Simulation summary

| Compound | Symmetry | Case | Theory | Average volume per atom [Å^3/atom] | observed |
|---|---|---|---|---|---|
| NbS | P-6m2 | +2% biaxial strain in the (10-10) plane | SevenNet-0 (machine-learned potential) | 16.2 | unstrained NbS (P-6m2): volume = 15.55 Å³/atom (diffraction) |
| Pd-In-Sn compound PdInSn | #160 | - | DFT-PBEsol | 20.9 | - |